K5PaSe5 (space group C2/m); HSE06; theoretical energy gap: 2.67 eV
Na2PdP2O7 (space group C2/c); r2SCAN; theoretical energy gap: 2.00 eV
BaV2O6·H2O (space group P212121), on the r2SCAN structure; mTASK; theoretical energy gap: 4.17 eV
CaTi2Ga4 (space group I4/mmm); PBEsol+DMFT; theoretical energy gap: 0.00 eV
LaAuPdGe2 (space group I-4m2); PBEsol; theoretical energy gap: 0.00 eV
ordered Al0.25In0.75O (space group Amm2); evGW0@r²SCAN; theoretical energy gap: 2.66 eV
MgF2 (space group I41/amd); r2SCAN; theoretical energy gap: 8.03 eV [measured: MgF2 (P42/mnm): band gap 12.4 eV (reflectance)]
TaNb2SiGe (space group Pmc21); BEEF-vdW; theoretical energy gap: 0.00 eV
Zn5OSe4 (space group I-4m2); HSE06; theoretical energy gap: 2.02 eV
C11H10BrNO2 (space group P21); HSE06; theoretical energy gap: 3.91 eV
ScAm3O6 (space group R-3); HSE06; theoretical energy gap: 2.60 eV
MgAgCd2Te4 (space group Ama2), at the lattice parameters of MgAgZn2Te4; HSE06; theoretical energy gap: 0.00 eV